First-principles data

- Ta₃YS₆ (R32, rhombohedral), temperature: 300: Boltzmann equation in PET-MAD, on a structure that the potential relaxed and DFT didn't mean LTC at 300 K (phonon Boltzmann equation, machine-learned force field) 11.43 W m⁻¹ K⁻¹, κL along the highest-κL direction (BTE, MLIP, 300 K) 13.97 W m⁻¹ K⁻¹, smallest eigenvalue of κ_lat (ML potential, phonon BTE, T = 300 K) 6.34 W m⁻¹ K⁻¹, max-to-min anisotropy ratio of the phonon thermal conductivity at 300 K from BTE calculations with a machine-learned force field 2.21, mean lattice contribution to the thermal conductivity at 300 K with all elements monoisotopic (Boltzmann equation, machine-learnt potential) 11.51 W m⁻¹ K⁻¹, average phonon linewidth-to-frequency ratio at 300 K from the Boltzmann transport equation with a machine-learned interatomic potential 0.5 %
- LaNO₄ (I4₁/amd, tetragonal), (110) slab, slab thickness = 7.5 Å: PBE valence band maximum below the vacuum level 6.07 eV
- rubidium iodate (RbIO₃) (R3m, rhombohedral): HSE06 calculated energy gap 3.79 eV; vs lab value: band gap = 4.0 eV (powder)
- cadmium(II) chloride (CdCl₂) (R3̄m, rhombohedral), sheet, 3 layers thick: PBEsol+D3(BJ) energy of cleavage 0.30 J m⁻²
- B2 RuHf (Pm3̄m, cubic): PBEsol electron-phonon mass enhancement parameter λ 0.115, mean free path le of conduction electrons at 300 K 47.38 nm
- boron phosphide (BP) (P6₃/mmc, hexagonal), sheet, 3 layers thick: vdW-DF-cx energy of cleavage 0.48 J m⁻²
- CoCs₂SiO₅ (Aem2, orthorhombic): r2SCAN largest local moment 2.73 Bohr magnetons, spontaneous magnetization 0.00 T, energy of the lowest non-ferromagnetic order relative to the ferromagnetic state -316 meV per magnetic atom
- W₂KN₃ (R3m, rhombohedral): r2SCAN volumetric mass density 10.71 g/cm^3, decomposition energy (negative if stable) 28 meV per atom, cohesive energy Ec 5.73 eV/atom, density of states at the Fermi level 0.14 per eV per atom
- CdNa₂Se₂ (P3m1, trigonal): r2SCAN+rVV10 total magnetic moment per atom 0.00 μ_B/atom
- MoTiSi (P3m1, trigonal): r2SCAN (remark: without LO-TO splitting) maximum zone-center phonon frequency (no LO-TO splitting) 430 1/cm
- rock-salt lead sulphide, +3% biaxial strain in (001), no Poisson relaxation: GW (G₀W₀@PBE) calculated energy gap 0.93 eV; vs lab value: unstrained PbS (Fm-3m): band gap = 0.41 eV (powder, diffuse reflectance)
- RhNaK₂F₆ (Fm3̄m, cubic): SCAN electron band mass 1.95 m₀
- NV⁻ colour centre in diamond with strain components (+1.25%, +1.25%, 0%): VASP (PBE) zero-field splitting D 2770 MHz, ¹³C hyperfine dipole–dipole term b at the C1 position 26.4 MHz
- Co₂AgTa (P4/mmm, tetragonal): PBE atomic volume 13.7 Å3/atom
- barium titanium oxide (BaTiO₃) (Amm2, orthorhombic), ε_[001] = -1.5%, uniaxial: GW (G₀W₀@PBEsol) calculated energy gap 3.66 eV; vs lab value: unstrained BaTiO3 (perovskite, P4mm): band gap = 3.3 eV (approximate)
- vanadium tetrafluoride (VF₄) (I4/mmm, tetragonal): r2SCAN+U+rVV10 volumetric mass density 3.60 g/cm^3; vs lab value: VF4 (P21/m): density = 3.15 g/cm³